[Stillinger-Weber (force field)] ZnSe (zinc(II) selenide) in #136: volume = 25 Å3/atom; vs expt.: ZnSe (F-43m): volume = 22.76 Å³/atom (diffraction)
[LDA] LiMgPdSn-type CrFeCoGe: volume = 11 Å3/atom
[r2SCAN+rVV10] HgSnSe in P21/m: volume = 28 Å3/atom
[r²SCAN] Mn2FeAl in Pmmm: volume = 13 Å3/atom
[r²SCAN] NaRhBi in #129: volume = 23 Å3/atom
[r²SCAN] SrGa4S7 in #31: volume = 23 Å3/atom
[r2SCAN+U] NiZr2O5 in #65: volume = 13 Å3/atom
[PET-MAD-S 1.6 (machine-learned potential)] Rb2SnCl6 (rubidium hexachlorostannate(IV)) in #164: volume = 29 Å3/atom; vs expt.: Rb2SnCl6 (Fm-3m): volume = 28.94 Å³/atom (diffraction)
[r2SCAN+SOC] TaIr2 in Cmcm: volume = 15 Å3/atom
[MACE-MPA-0 (machine-learned potential)] TiVO4 in #26: volume = 12 Å3/atom
[r²SCAN] Ti3RhGa2 in #123: volume = 15 Å3/atom
[r²SCAN] U2BiSe in #166: volume = 30 Å3/atom